Simulation summary

- SiGe2 [#20]: GFN1-xTB (tight binding) volume 22 Å³/atom
- Tl2BiSbO8 [#71]: r2SCAN volume 14 Å³/atom
- AgCNS [#160], +1% axial strain in the [1-100] direction: LDA volume 20 Å³/atom; vs measured: unstrained AgCNS (C2/c): volume 17.71 Å³/atom (diffraction)
- ErV4Al8 [#139]: r2SCAN volume 17 Å³/atom